Calculated properties

| Crystal | Space group | System | Functional | Remark | Result | measured |
|---|---|---|---|---|---|---|
| Tb2Ir2Ge | C2/c | (11-1) surface | r²SCAN | - | work function φ 3.3 eV | - |
| Al2Ge2O7 | C2/c | at 600 K | r²SCAN | - | median mean free path of heat-carrying phonons 47 nm; v_median of heat-carrying phonons 3.6 km s⁻¹; median lifetime of the phonons responsible for heat conduction 11 ps | - |
| Li2 Mg1 Se4 Sn1 | #82 | - | r²SCAN | - | total magnetic moment per atom 0.0 Bohr magnetons per atom | - |
| Ag4 Ga2 Zn1 | #71 | - | r²SCAN | - | electric field gradient Vzz at Zn -5.66 ×10²¹ V/m²; Zn quadrupolar asymmetry parameter ηQ 0.88; magnitude of the Zn quadrupole coupling constant 16.7 MHz; highest pure quadrupole resonance frequency of zinc 4.51 MHz; electric field gradient Vzz at Ga -3.42 ×10²¹ V/m²; Ga quadrupolar asymmetry parameter ηQ 0.43 | - |
| Ba1 Cu1 O5 Tm2 | #62 | - | r2SCAN+rVV10 | - | V/N 13 Å³/atom | volume = 13.28 Å³/atom (diffraction) |
| BaLaMnH6 | F-43m | - | r²SCAN | - | energy above hull (E_hull) 48 meV atom⁻¹; cohesive energy 3.08 eV per atom; mass density 5.14 g/cc | - |
| Mg1 S4 Ta2 | #44 | 300 K | r²SCAN | - | force from third-order IFCs as % of that from second-order IFCs at classical thermal displacements 14; percentage contribution of four-phonon processes to the scattering of heat-carrying phonons 6; coherences' conductivity κC as a percentage of total lattice thermal conductivity 1 | - |
| Ag1 Au5 Zn4 | #123 | - | r²SCAN | - | Au–Zn nearest-neighbor distance 2.69 Å; Ag–Au nearest-neighbor distance 2.90 Å | - |
| F6 Rb2 Th1 | #189 | 300 K | r²SCAN | - | intragrain lattice thermal conductivity along a for a grain size of 100 nm 1.1 W/mK; b-axis lattice thermal conductivity of a single 100 nm grain 1.1 W/mK; single-grain lattice thermal conductivity κl (c axis, 100 nm grain) 2.8 W/mK | - |
| Al6 Mn6 Zr1 | #44 | - | r²SCAN | - | Zr-4d N(EF) per eV per Zr atom 0.61; Mn-3d N(EF) per eV per Mn atom 0.47; Al-3p N(EF) per eV per Al atom 0.19 | - |
| Mn1 Nb1 Ru1 Zn1 | #216 | - | r²SCAN | - | density of states at the Fermi level 0.59 per eV per atom | - |
| Al1 La3 Si2 | #62 | - | r2SCAN+rVV10 | - | E_form -0.7 eV per atom | - |
| K2Be3Se4 | P2/c | - | r2SCAN shifted to the HSE06 gap | - | RI (589 nm, ⊥ bc plane) 2.18; refractive index for 589 nm light polarised parallel to the b-axis 2.24; nc(589 nm) 2.24 | - |
| I1 La2 O4 Yb1 | #123 | (001) in-plane biaxial strain of +3% | PET-OMat-S (machine-learned potential) | - | energy difference ΔE with respect to the unstrained lattice 19.44 meV atom⁻¹; mean in-plane stress (negative in compression) 5.121 GPa | - |
| ordered Mg0.5Hg0.25Zn0.25S | #156 | under 2 GPa pressure | WC | - | V/N 22 Å³/atom | - |
| La1 Mg5 Ni1 | #63 | - | r²SCAN | - | imaginary part of the interband dielectric function at 3 eV 10; imaginary part of the interband dielectric function at 5 eV 3.0 | - |
| P3 Rb1 Zn4 | #166 | substitutional Si impurity at the P site (4-fold site), 1/12 substitution | HSE | doubtful | calculated largest gap near EF 0.662 eV; total magnetic moment per cell 0.000 μ_B; largest local spin magnetic moment μ_spin 0.000 μ_B | - |
| Ge1 Sc4 Se3 | #139 | - | r2SCAN+rVV10 | - | bulk modulus K 88 GPa | - |
| V2Cl3F | C2/m | - | r2SCAN+U+rVV10 | - | electric field gradient Vzz at F -5.54 ×10²¹ V/m²; F quadrupolar asymmetry parameter ηQ 0.34 | - |
| Li11Ti5O16 | P-1 | - | r²SCAN | - | bulk modulus K 115 GPa | - |
| TaRu2Co | Pmm2 | - | HSE | - | calculated energy gap 0.0 eV | - |
| amorphous Si4O5N2 | - | Sb on Si's site, mean over sites | HSE | this method failed its lab check in oxides; a learned potential made the glass; HSE06 spreads holes too much in silica | effective U for charge state 0 0.30 eV | - |
| Cd1 F2 Na2 O1 | #129 | - | GW (G0W0 from HSE06) | - | calculated energy gap 2.9 eV | - |
| Cd1 N2 Si1 | #122 | positive charge carriers (holes) | HSE06+SOC | - | max. power factor/τ (T = 300 K) 24 ×10¹⁰ W/(m K² s); max. power factor/τ (T = 600 K) 60 ×10¹⁰ W/(m K² s); max. power factor/τ (T = 900 K) 81 ×10¹⁰ W/(m K² s) | - |
| Cu2MnInS4 | I-42m | - | r²SCAN | - | net magnetization 0.29 T; spin polarisation at the Fermi level 100 % | - |
| MgScVO4 | P4122 | - | r²SCAN | - | shear elastic modulus 73 GPa; elastic modulus (E) 190 GPa | - |
| Ag1 Br6 Fr2 Lu1 | #225 | -1.5% strain applied along the [110] axis | GGA-PBEsol | - | lowest zone-center optical phonon frequency (negative if imaginary) 17.46 1/cm; mean high-frequency relative permittivity 3.937; static refractive index n(0) averaged over directions 1.984 | - |
| AgCuNiO2 | Pnma | - | PBE+U | - | V/N 13 Å³/atom | - |
| La2FePt3Si4 | P-4m2 | - | r²SCAN | - | mean Bader atomic volume of lanthanum 20.1 Å^3; mean Bader atomic volume of iron 13.9 Å^3; mean Bader atomic volume of platinum 23.9 Å^3; mean Bader atomic volume of silicon 13.7 Å^3 | - |
| Mg1 Mn1 S4 Sc1 | #15 | - | r²SCAN | - | E_form -1.6 eV per atom | - |
| C10H12N2 | #14 | - | evGW@r2SCAN | - | calculated smallest direct gap 7.065 eV | - |
| F-43m BeSe(110) grown on P63/mmc MoTe2(0001), lattice match 2 | - | - | r2SCAN+rVV10 with HSE06 band edges | - | valence band offset of the film with respect to the substrate -1.23 eV; conduction band offset of the film with respect to the substrate 0.901 eV | - |